## α-Sn [Fd-3m], at 6 GPa
DFT (PBEsol) results
cell length a: 6.306 angstrom
calculated density: 6.289 g/cm³
mean nearest-neighbour (NN) spacing: 2.731 angstrom
min. Sn–1NN distance: 2.731 angstrom
maximum distance from Sn to its first-shell neighbors: 2.731 angstrom
dilatation ΔV/V: -10.42 %
observed: Sn (α (gray tin, diamond cubic), Fd-3m) at ambient pressure: a = 6.489 Å (298 K); Sn (α-Sn, Fd-3m) at ambient pressure: density = 5765 kg/m³, or 5.765 g/cm³ (274 K)

## RbKV2H6 [P-6m2, No. 187]
r²SCANh results
calculated min. direct gap: 3.47 eV
calculated density: 2.51 g/cm³

## AuAg2Sn [P-6m2]
MACE-MPA-0 (machine-learned potential) results
GH: 12.64 GPa
VRH-averaged elastic modulus E: 35.65 GPa
elastic constant C11: 78.28 GPa
elastic constant C12: 59.24 GPa
elastic constant C13: 55.21 GPa
elastic constant C33: 98.75 GPa

## Tb2Ti2O5S2 [I4/mmm, No. 139]
r2SCAN meta-GGA results
calculated density: 5.65 g/cm³
energy relative to competing phases: -39 meV per atom

## zinc antimonate [P-31m, No. 162]
r2SCAN meta-GGA results
volume per atom: 12 Å3/atom
observed: ZnSb2O6 (P42/mnm): volume = 11.19 Å³/atom (diffraction)

## platinum(II) sulfide [P4_2/mmc, No. 131], ε_biax = -3% in the (001) plane
GW (G0W0 from PBE) results
calculated direct gap Eg,dir: 1.065 eV
observed: unstrained PtS (P42/mmc): optical gap = 0.8 eV (298 K)

## tetradymite-type Sb2Te2Se [R-3m]
HSE06 hybrid DFT results
calculated band gap: 0.3 eV
observed: band gap = 0.34 eV (296 K, optical transmission)

## TiAuAl [F-43m, No. 216]
DFT (PBEsol) results
calculated density: 8.20 g/cm³

## lithium trifluoroberyllate [R-3, No. 148]
r²SCAN, of the electrons alone, at long wavelengths results
refractive index anisotropy (Δn): 0.018
refractive index: 1.251
observed: LiBeF3 (phase not stated): refractive index = 1.35

## Ba2GeTe2Se2 [P2_1/m, No. 11]
HSE06 hybrid DFT results
calculated min. direct gap: 1.57 eV

## SrGa2P2 [R-3m, No. 166]
DFT (PBE) results
magnetic moment: 0.0 μ_B/atom

## Cd7Se6Br2 [P-4m2, No. 115]
r²SCAN+D4 results
formation enthalpy: -0.8 eV/atom

## KVCl3 [P63/mmc]
r²SCAN+rVV10 results
calculated density: 2.72 g/cm³
energy relative to competing phases: -16 meV per atom
cohesive energy: 3.96 eV/atom

## tungsten oxytribromide [Immm, No. 71]
r²SCAN+D4 results
calculated density: 5.67 g/cm³
observed: WOBr3 (phase not stated): density = 5.87 g/cm³

## CaSnS2 [I4_1/amd, No. 141]
r2SCAN meta-GGA results
effective hole mass mh* along the direction of largest mass: 2.86 m_0
energy separation between the highest and second-highest valence bands at the VBM k-point: 0.29 eV
minimum energy separation to the next conduction band for states near the CBM: 0.00 eV
smallest separation ΔE_min to the next band for near-edge hole states: 0.00 eV
larger of mean me* and mean mh* at the r²SCAN level: 0.24 m_0

## KNbWO6 [Pnma]
r2SCAN meta-GGA results
remark: without LO-TO splitting
top zone-centre optical mode: 975 cm-1

## ThPaPt4 [I4mm, No. 107]
DFT (PBEsol) results
electron-phonon resistivity at 300 K: 7 μΩ·cm

## Li2Mn3N3 [Pmmn, No. 59], double counting: following, kelvin: 600
PBEsol+DMFT at 600 K results
relative DMFT spectral weight of the magnetic ions at the poorer gap edge (taken as 0 for no gap or a gap set by a wide band): 0.0 %

## GdHfOs4 [F-43m]
r2SCAN meta-GGA results
volume per atom: 17 Å3/atom

## HfSnO4 [P2_12_12, No. 18]
r2SCAN meta-GGA results
calculated density: 8.29 g/cm³
energy relative to competing phases: 37 meV per atom
cohesive energy: 6.30 eV/atom

## SnGeO4 [Cmmm]
PBE0@PBE results
calculated direct gap Eg,dir: 3.507 eV

## Y2Pd2In [P4/mbm]
r2SCAN meta-GGA results
volume per atom: 22 Å3/atom

## alpha-BaZn2As2
r2SCAN meta-GGA results
calculated density: 5.99 g/cm³
energy relative to competing phases: -113 meV per atom
cohesive energy: 2.98 eV/atom

## CsNdTe2 [R-3m, No. 166]
DFT (PBE) results
volume per atom: 42 Å3/atom
observed: volume = 40.78 Å³/atom (diffraction)